DFT results

Calculations on NbV2 (Fd-3m) with vdW-DF3-opt2 yield a calculated band gap of 0.00 eV. Calculations on NbRuTe2 (P21/c) with r²SCAN+rVV10 yield a calculated band gap of 0.00 eV. Calculations on Cu5InSr (I-4m2) with r²SCAN yield a calculated band gap of 0.00 eV. With HSE06, we obtain for BaBr4Mn (I41/amd) a calculated band gap of 5.29 eV. Calculations on Al3La (P63/mmc) with r²SCAN yield a calculated band gap of 0.00 eV. With r²SCAN0, we obtain for BaCuPSe4 (I-4) (constrained to the BaCuPS4 lattice) a calculated band gap of 2.99 eV. Calculations on AuGaS2 (Pc) with HSE06 yield a calculated band gap of 1.97 eV. With HSE12, we obtain for LaYCo2CSi2 (Cm) a calculated band gap of 0.00 eV. In the lab, BaSe3Ti (P31c) shows a band gap of 0.2 eV (lowest absorption edge in polarised infrared transmission). Calculations on BaSe3Ti (Cc) with HSE06 yield a calculated band gap of 0.60 eV. Calculations on TaMo2Te2Se4 (P3m1) with HSE06 yield a calculated band gap of 0.00 eV. Calculations on the (11-20) GaHPRb surface (P3m1) (film thickness 3.9 Å) with LDA yield a calculated band gap of 1.98 eV. With HISS, we obtain for Ge4Hf2Ni4Si (Immm) a calculated band gap of 0.00 eV. With HSE06, we obtain for BaO2Zn (P3121) a calculated band gap of 3.96 eV. When unstrained As2SSe2 (amorphous) is measured, the optical gap is 1.62 eV (298 K, photon energy where absorption coefficient is about 8 cm-1, optical transmission). Calculations on As2SSe2 (R-3m) ([11-20] axis strained by +2.4%, remaining dimensions unchanged) with HSE06+D3 yield a calculated band gap of 0.80 eV. With HSE06, we obtain for CsO6PaU (Imma) a calculated band gap of 3.86 eV. Calculations on HfO8SiSn2 (Pmmn) with HSE06 yield a calculated band gap of 3.82 eV.